Simulation summary

According to r²SCAN+D3(BJ), beta-GaSe (P63/mmc) (+2.4% equibiaxial strain in (0001), other strain components zero) has a calculated direct band gap of 0.987 eV. Experiment gives unstrained GaSe (P63/mmc) a smallest direct gap of 1.97 eV (powder, diffuse reflectance).
According to PBE+D3(BJ), Be (P63/mmc) (+2.4% [0001] uniaxial strain, lateral dimensions fixed) has a calculated bandgap energy of 0.00 eV. In the lab, unstrained Be (P63/mmc) shows a band gap of 0 eV (a metal, no gap).